First-principles data

When CuMg₂WO₆ in P2₁/c is calculated with r2SCAN+U, the cell volume per atom is 10.6 Å^3/atom. When BaAu₄Sn₆ in P6̄m2 is calculated with DFT (r2SCAN), the electric field gradient Vzz at Ba is -2.14 ×10²¹ V/m², the asymmetry parameter η of the Ba EFG tensor is 0.00, the abs(CQ) for Ba is 12.2 MHz and the highest ν_NQR(Ba) is 6.11 MHz. When Ag3BiSe4 in C2/m is calculated with hybrid DFT (HSE06) (remark: doubtful: it includes the strain energy of another functional's geometry), the E_f is -0.13 eV/atom. When Hf₃Zr₃Ru₄Ir₂ in Pmma (2 + 2 superlattice) is calculated with SevenNet-0 (machine-learned potential), the polycrystalline shear modulus in the Voigt-Reuss-Hill approximation is 18.96 GPa, the modulus of elasticity (Hill average) is 55.04 GPa, the VRH Poisson's ratio is 0.452, the polycrystalline longitudinal sound velocity is 4.133 km/s, the polycrystalline transverse sound velocity is 1.229 km/s and the θD from elastic constants is 160.3 K. We ran rev-vdW-DF2 on a sheet of alpha-SnO (3 layers) and found that its cleaving energy is 0.42 J m⁻². When RbCoIrCl₆ in C2 is calculated with r2SCAN+U+rVV10, the VB effective density of states at 300 K is 3.4e+20 per cm³, the separation of the two highest valence bands in the VBM spin channel is 0.01 eV and the ΔE to VB top of opposite spin is 0.02 eV. In the lab, unstrained CdSe (P63mc) shows a volume of 28.05 Å³/atom (diffraction). We ran mBEEF on zinc-blende CdSe in F-43m (+0.8% biaxial strain in the (110) plane) and found that its cell volume per atom is 29.6 Å^3/atom. When SbSI in Pnma is calculated with r2SCAN+rVV10, the electric field gradient Vzz at Sb is -17.0 ×10²¹ V/m², the asymmetry parameter η of the Sb EFG tensor is 0.16, the abs(CQ) for Sb is 223 MHz, the highest ν_NQR(Sb) is 66.4 MHz, the electric field gradient Vzz at S is -5.73 ×10²¹ V/m² and the asymmetry parameter η of the S EFG tensor is 0.86. When CoNi in P4/nmm is calculated with DFT (r2SCAN), the real dielectric function ε1(633 nm) is -10 and the imaginary part of the dielectric constant at a wavelength of 633 nm is 20. When Cs₂NaTlBr₆ in Fm3̄m is calculated with r2SCAN+rVV10, the electron effective mass mn* (density of states) is 0.31 m_e, the effective density of states in the conduction band at 300 K is 4.3e+18 per cm³, the energy offset of the second conduction band from the first is 4.25 eV, the hole effective mass mh* is 1.9 m_e, the hole DOS effective mass is 7.0 m_e and the VB effective density of states at 300 K is 4.7e+20 per cm³. When Sr2CaMg3 in P4/mmm is calculated with revTPSS, the DOS near EF (about ±0.2 eV) is 0.886 states/eV per atom. We ran DFT-PBEsol on Ga₂Te₅ in I4/m (-1.2% biaxial strain in the (001) plane) (remark: without LO-TO splitting) and found that its highest phonon wavenumber at q = 0 (without LO–TO splitting) is 231 cm⁻¹. We ran DFT (r2SCAN) on LaPd₂Ga in Pnma and found that its interband imaginary permittivity ε″ at 3 eV is 12 and its interband imaginary permittivity ε″ at 5 eV is 6.7. When PaIO6 in R-3 is calculated with DFT (r2SCAN), the average Bader volume of Pa is 15.9 Å3, the average Bader volume of I is 8.2 Å3 and the average Bader volume of O is 15.9 Å3. When ZrNbCB in P4/mmm is calculated with DFT-PBEsol, the direction-averaged ρλ is 22.87 10⁻¹⁶ Ω m², the resistivity–mean free path product in the basal plane is 24.61 10⁻¹⁶ Ω m², the ρλ figure of merit for c-axis transport is 20.04 10⁻¹⁶ Ω m², the VRH Poisson's ratio is 0.231, the polycrystalline longitudinal sound velocity is 7.990 km/s and the polycrystalline transverse sound velocity is 4.727 km/s. When the Br self-interstitial in LiSr₂(CN₂)Br₃ in Fd3̄m (in the growth that favours it most) is calculated with r2SCAN with HSE06 band edges, the formation energy with the Fermi level at midgap is 2.89 eV. When BaLa₃Cr₃TiO₁₂ in P2/c is calculated with r2SCAN+U, the ΔE_hull is 14 meV atom⁻¹ and the density is 6.58 g/cm3. We ran DFT (r2SCAN) on MgMnPdAu in F4̄3m and found that its bare plasma frequency ωpl is 5.50 eV, its square root of the mean-square Fermi velocity is 7.94 ×10⁵ m/s and its ρλ is 13.8 ×10⁻¹⁶ Ω m². When Y₆RhS₅ in C2/m is calculated with DFT (r2SCAN), the interband imaginary permittivity ε″ at 3 eV is 5.9 and the interband imaginary permittivity ε″ at 5 eV is 5.2. We ran DFT (r2SCAN) on Zr6Ti4Al3Sb3 in P-62m and found that its magnetic moment per atom is 0.00 Bohr magnetons per atom. When HgSH in P2₁/c is calculated with r2SCAN+rVV10, the ΔE_hull is 40 meV atom⁻¹, the crystal binding energy relative to isolated atoms is 2.18 eV/atom, the density is 6.57 g/cm3 and the ΔHf (incl. SOC) is -0.132 eV/atom. When Sr₄NpN₄ in C2/m is calculated with r2SCAN+rVV10 shifted to the HSE06 gap, the principal refractive index at 589 nm (10° from a) is 1.72, the RI (λ = 589 nm, close to the ac-plane normal) is 2.34 and the refractive index approximately perpendicular to (001) at a wavelength of 589 nm is 2.83. We ran r2SCAN+D4 on W2N3 in P63/mmc and found that its E_f is -0.23 eV/atom. When BeLiVO₄ in I4̄ (+1.5% biaxial strain in the (100) plane) is calculated with r2SCAN+D3(BJ)-ATM, the calculated smallest direct gap is 4.032 eV.